Q: What does PBEsol + spin-orbit coupling give for ThSi (Pnma)?
A: The plasma energy (a) is 2.1 eV, the plasma energy (b) is 2.5 eV and the plasma energy (c) is 2.7 eV.

Q: What does r²SCAN+rVV10 give for monoclinic C10H12Br4N2Pb (C2/m)?
A: The nearest neighbours (N–H) is 1.05 Å, the nearest neighbours (H–C) is 1.08 Å, the nearest neighbours (N–C) is 1.32 Å, the nearest neighbours (H–Br) is 2.15 Å and the nearest neighbours (Pb–Br) is 3.01 Å.

Task: estimate the r²SCAN+rVV10 result for (NH4)2CO3·H2O (Pnma).
Answer: energy above hull 0.0 meV/atom, cohesive energy 3.92 eV/atom and density 1.32 g/cm³

Task: estimate the r²SCAN+rVV10 result for Pmn21 Ag3PS4(010) on Pmn21 Cu2CdSiS4(010).
Answer: work of separation 0.73 J/m², shortest distance across 2.29 Å and interface dipole 0.10 eV

Q: What does r²SCAN+rVV10 give for monoclinic AuSiTe (C2/m)?
A: The calculated band gap with spin-orbit coupling is 0.00 eV.

Q: What does r²SCAN give for monoclinic Cd3Te2S (Cc)?
A: The density is 5.48 g/cm³, the energy above competing phases is 20 meV/atom and the cohesive energy is 2.41 eV/atom.

Q: What does r²SCAN give for orthorhombic AlZn2Ru (Immm)?
A: The field gradient Vzz (Ru) is -7.03 ×10²¹ V/m², the field gradient's asymmetry (Ru) is 0.01, the quadrupole coupling size (Ru) is 78.1 MHz, the highest NQR line (Ru) is 23.4 MHz, the field gradient Vzz (Zn) is -3.36 ×10²¹ V/m² and the field gradient's asymmetry (Zn) is 0.16.

Q: What does HSE give for orthorhombic Al2Ni3Fe3 (Pmmm)?
A: The calculated band gap is 0.0 eV.

In the lab, Zr3N4 (Pnma) shows a band gap of 1.8 eV (optical absorption). In the lab, Zr3N4 (cubic Th3P4 type, I-43d) shows a band gap of 1.6 eV (direct; spectroscopy combined with theory, soft X-ray spectroscopy).
Q: What does GW (G0W0@r²SCAN) give for orthorhombic Zr3N4?
A: The calculated least direct gap is 1.96 eV, the quasiparticle weight at valence top is 0.76, the quasiparticle weight at conduction bottom is 0.79, the calculated band gap with spin-orbit coupling is 1.94 eV and the calculated least direct gap with spin-orbit coupling is 1.96 eV.

Task: estimate the r²SCAN result for tetragonal SnAg2Mg3 (P4/mmm).
Answer: bulk modulus 61 GPa

Q: What does r²SCAN give for trigonal Ag2KCs3F9 (P-3m1)?
A: The net moment is 0.0 μB/atom.

Q: What does r²SCAN give for the (001) surface plane of reidite-type HfSiO4 (top layer 2 O, then HfSi, from the bulk band edges)?
A: The surface electron affinity is 2.6 eV.

Task: estimate the r²SCAN result for orthorhombic Pt6Co5Fe (Immm).
Answer: field gradient's asymmetry (Fe) 0.50

Task: estimate the r²SCAN+rVV10 result for trigonal HfSnS2Se2 (P3m1) (fixed SnPtS2Se2 cell).
Answer: calculated smallest direct gap 1.506 eV

Q: What does r²SCAN+rVV10 give for monoclinic Ga2RaI8 (C2/m)?
A: The calculated band gap is 2.3 eV.

Task: estimate the HSE06+D3 result for orthorhombic SnSr2S3F2 (Pnma).
Answer: energy of formation -2.4 eV/atom